Simulation summary

Crystal & Space group & System & Method & Remark & Result & expt. \\
\hline
Nb$_{6}$CrGa & Pm-3 & - & r2SCAN & - & shear modulus μ 84.8 GPa; elastic modulus (E) 218 GPa; Poisson ratio 0.28; D$_{calc}$ 8.22 g cm⁻³; inverse volume compressibility 168 GPa; A^U 0.23 & - \\
Ba$_{4}$Ga$_{4}$SnSe$_{12}$ & P-42$_{1}$c & - & r2SCAN+rVV10 & - & specific heat capacity at constant volume c$_{V}$ (T = 298 K) 0.265 J g⁻¹ K⁻¹ & - \\
Mg$_{6}$CoMnO$_{8}$ & P4/mmm & evaluated at temperature T = 600 K & r2SCAN+U & - & κ$_{lat}$ (a axis) 12 W m⁻¹ K⁻¹; lattice thermal conductivity κ$_{l}$ in the b direction 12 W m⁻¹ K⁻¹; lattice part of the thermal conductivity along c 12 W m⁻¹ K⁻¹ & - \\
MgIrSn$_{2}$ & Cmcm & under uniaxial strain of +3% in the [001] direction & r2SCAN & - & DOS within ~0.2 eV of E$_{F}$ 0.261 states/eV per atom; E(ε) − E(0) 7.102 meV/atom; uniaxial stress (+ tensile, − compressive) 3.904 GPa & - \\
Rh2O3(II)-type Al$_{2}$O$_{3}$ & - & (101) slab, O-terminated, with Al beneath, from the bulk band edges & HSE06 & - & conduction band minimum below the vacuum level 0.98 eV & Al2O3 (phase not stated): surface electron affinity = 1.92 eV \\
CoTeSe & Pbca & - & r2SCAN & - & calculated VBM–CBM gap 0.00 eV & - \\
beta-Ta & P4$_{2}$/mnm & - & anisotropic Eliashberg theory in r2SCAN & - & T$_{c}$ (anisotropic Eliashberg, r2SCAN) 3.2 K & Ta (bcc, Im-3m): superconducting temperature = 4.48 K \\
Fm-3m Au(100) on R-3m NaN3(01-12) & - & - & r2SCAN+rVV10 & - & minimum distance across the interface d$_{min}$ 2.56 Å; potential step due to the interface dipole 0.99 eV & - \\
MoNbS$_{2}$Se$_{2}$ & P-6m2 & lattice fixed to that of MoVS$_{2}$Se$_{2}$ & r2SCAN+D3(BJ) & without LO-TO splitting & highest Γ-point phonon frequency 423 1/cm & - \\
Mg$_{2}$VN$_{3}$ & C2/c & - & mTASK & - & average electron effective mass 1.09 m0 & - \\
YHfPt$_{6}$ & R-3m & - & r2SCAN & - & shear modulus μ 94 GPa; elastic modulus (E) 246 GPa & - \\
CsHg$_{2}$TlTe$_{4}$ & I222 & - & PET-OMat-S (machine-learned potential) & - & G$_{Hill}$ 4.31 GPa; Hill Young's modulus E$_{H}$ 11.02 GPa; Poisson's ratio (Voigt–Reuss–Hill average) 0.278; polycrystalline longitudinal sound velocity 1.561 km s⁻¹; shear sound speed (polycrystalline) 0.866 km s⁻¹; elastic Debye temperature θ$_{D}$ 80.70 K & - \\
V$_{6}$F$_{13}$ & P-1 & - & r2SCAN+U & - & calculated VBM–CBM gap 0.12 eV & - \\
ordered Cs$_{0.5}$K$_{0.5}$PbCl$_{3}$ & R3 & - & r2SCAN+rVV10 & - & formation energy relative to the convex hull 42 meV/atom; cohesive energy per atom 3.36 eV per atom; D$_{calc}$ 3.94 g cm⁻³; formation energy with SOC -1.722 eV per atom & - \\
Ba$_{3}$GaTe$_{4}$Cl & I4/mcm & - & r2SCAN+rVV10 & - & area-averaged γ of the equilibrium crystal shape (ECS) 0.46 J/m²; Wulff shape flatness 1; elongation of the Wulff polyhedron 1.09; Wulff shape sphericity Ψ 0.94; energy of formation for a particle 5 nanometres in size -1.646 eV per atom & - \\
Rb$_{2}$Nb$_{2}$P$_{2}$S$_{11}$ & P2$_{1}$/m & - & r2SCAN+rVV10 & - & V$_{zz}$(Nb) 7.17 ×10²¹ V/m²; niobium electric field gradient (EFG) asymmetry parameter 0.40; magnitude of the Nb quadrupole coupling constant 55.5 MHz; highest-frequency Nb NQR line 9.13 MHz & - \\
HgCd$_{2}$Te$_{2}$Se & Cmc2$_{1}$ & Li$_{\mathrm{Hg}}$ & DD-RSH-CAM & - & ε(0/−) − E$_{v}$ 0.03 eV; E$_{c}$ − ε(0/−) 1.32 eV & - \\
Sc2Au & Pnma & - & r2SCAN & - & average QTAIM atomic volume of Sc 12.7 Å3; average QTAIM atomic volume of Au 38.4 Å3 & - \\
alpha-GeSe & Pnma & (100) slab & r2SCAN+rVV10 & - & E$_{vac}$ − E$_{VBM}$ 4.99 eV & surface ionisation energy = 5.12 eV (orthorhombic layered, (100) face, UPS) \\
Sc$_{2}$Ni$_{2}$Si$_{3}$ & Cmcm & - & r2SCAN & - & average imaginary part of the interband relative permittivity (800–2500 nm) 26 & - \\
L12 TaCo$_{3}$ & Pm-3m & - & OFR2 & - & net spin moment 0.00 Bohr magnetons per atom & - \\
SnP$_{2}$O$_{6}$ & C2/c & - & r2SCAN & - & formation energy relative to the convex hull 69 meV/atom; cohesive energy per atom 5.08 eV per atom; D$_{calc}$ 3.10 g cm⁻³; formation energy with SOC -2.063 eV per atom & SnP2O6 (amorphous): density = 3.38 g/cm³ (296 K) \\
Sr$_{6}$Cu$_{3}$N$_{5}$ & P4$_{2}$mc & - & r2SCAN & - & incompressibility 67 GPa & - \\
La$_{2}$CuSbS$_{5}$ & Cmc2$_{1}$ & - & r2SCAN & - & E$_{form}$ -1.45 eV per atom & - \\